When orpiment (As2S3) is calculated with rev-vdW-DF2, the unit-cell parameter a is 4.154 angstrom, the unit-cell edge length b is 9.562 angstrom, the cell length c is 12.289 angstrom and the unit-cell angle β is 109.33 degrees. As measured, it has a = 4.22, b = 9.57, c = 11.46 Å (monoclinic layered orpiment, powder XRD, on the paper's own axes).
We ran r²SCAN on ScMo5 (C2/m) (at 6 GPa) and found that its unit-cell parameter a is 10.06 angstrom, its unit-cell edge length b is 3.152 angstrom, its cell length c is 6.306 angstrom, its calculated density is 9.190 g/cm³, its average distance from each atom to its closest neighbor is 2.689 angstrom and its minimum first-shell distance around Sc is 2.794 angstrom.
When ZnPtHfMg (F-43m) is calculated with r²SCAN, the unit-cell parameter a is 6.463 angstrom, the calculated density is 11.40 g/cm³ and the average distance from each atom to its closest neighbor is 2.799 angstrom.
We ran r2SCAN+D3(BJ) on C4H11NO2 (P21/c) (at 1.5 GPa) and found that its unit-cell parameter a is 5.725 angstrom, its unit-cell edge length b is 10.17 angstrom, its cell length c is 10.24 angstrom, its calculated density is 1.413 g/cm³, its average distance from each atom to its closest neighbor is 1.085 angstrom and its minimum first-shell distance around C is 1.089 angstrom. Experiment gives C4H11NO2 (P21/c) a = 6.086 Å (single crystal, 200 K, single-crystal X-ray diffraction, on the paper's own axes).
We ran optB86b-vdW on Hg3Se2Br2 (C2/m) and found that its unit-cell parameter a is 17.525 angstrom, its unit-cell edge length b is 9.329 angstrom, its cell length c is 9.999 angstrom and its unit-cell angle β is 90.60 degrees. Experiment gives it a = 17.529, b = 9.408, c = 9.775 Å (on the paper's own axes).
When a substitutional Hf impurity at the Cr site in B1 CrN (25% Hf substitution) is calculated with GGA-PBEsol (remark: not the ground state), the unit-cell parameter a is 4.242 angstrom, the average distance from the dopant site to its 6 nearest neighbors is 2.121 angstrom and the change in cell volume per atom is 14.72 %.
We ran r²SCAN on RbPSe6 (Pca21) and found that its unit-cell parameter a is 12.014 angstrom, its unit-cell edge length b is 6.980 angstrom and its cell length c is 11.670 angstrom. In experiments on it, a = 11.776, b = 6.858, c = 11.46 Å (293 K, diffraction, on the paper's own axes).
We ran revTPSS on Pt3Ho (Pm-3m) and found that its unit-cell parameter a is 4.049 angstrom. In experiments on it, a = 4.058 Å (ordered Cu3Au type).
When TbScO3 (Pnma) is calculated with BLYP, the unit-cell parameter a is 5.801 angstrom, the unit-cell edge length b is 8.084 angstrom and the cell length c is 5.520 angstrom. In experiments on TbScO3 (Pnma), a = 5.73, b = 7.916, c = 5.464 Å (orthorhombic perovskite, Pnma setting, powder X-ray diffraction, on the paper's own axes).
We ran r²SCAN on PtY5Te4 (I4/mmm) and found that its unit-cell parameter a is 4.273 angstrom, its cell length c is 31.15 angstrom, its calculated density is 6.717 g/cm³, its average distance from each atom to its closest neighbor is 2.946 angstrom and its shortest nearest-neighbor distance is 2.659 angstrom.
When AlCo5 (P-62m) is calculated with GGA-PBEsol, the unit-cell parameter a is 4.294 angstrom, the cell length c is 4.021 angstrom, the calculated density is 8.319 g/cm³, the average distance from each atom to its closest neighbor is 2.460 angstrom, the minimum first-shell distance around Al is 2.479 angstrom and the distance from Al to its farthest first-shell neighbor is 2.485 angstrom.
When AlHg2CuS4 (I-42m) is calculated with r²SCAN, the unit-cell parameter a is 5.537 angstrom, the cell length c is 11.43 angstrom, the calculated density is 5.878 g/cm³, the average distance from each atom to its closest neighbor is 2.354 angstrom and the mean nearest-neighbour (NN) distance of sulfur for a coordination number of 4 is 2.430 angstrom.
When a substitutional As impurity at the Se site in Pb2MgS2Se (I4/mmm) (1 out of 5) is calculated with r²SCAN, the unit-cell parameter a is 4.129 angstrom, the cell length c is 17.44 angstrom, the average distance from the dopant site to its 6 nearest neighbors is 2.817 angstrom and the change in cell volume per atom is -0.594 %.
When BiSe2 (P-1) (pressure: 1 GPa) is calculated with rVV10, the unit-cell parameter a is 4.131 angstrom, the unit-cell edge length b is 5.852 angstrom, the cell length c is 7.956 angstrom, the calculated density is 6.908 g/cm³, the average distance from each atom to its closest neighbor is 2.649 angstrom and the minimum first-shell distance around Bi is 2.754 angstrom.
We ran HSE on AlY3Te6 (R-3) (pressure: 2 GPa) and found that its unit-cell parameter a is 7.315 angstrom, its cell length c is 19.91 angstrom, its calculated density is 5.718 g/cm³, its average distance from each atom to its closest neighbor is 2.860 angstrom, its minimum first-shell distance around Te is 2.788 angstrom and its distance from Te to its farthest first-shell neighbor is 3.060 angstrom.
When M-type hexaferrite Fe12PbO19 is calculated with PBE+D3 (remark: D3 may have made this false), the unit-cell parameter a is 5.825 angstrom and the cell length c is 22.917 angstrom. In the lab, it shows a = 5.877, c = 23.02 Å (magnetoplumbite (M-type), 298 K).
We ran SCAN on YbB6 (Pm-3m) and found that its unit-cell parameter a is 4.097 angstrom. As measured, it has a = 4.14 Å (cubic).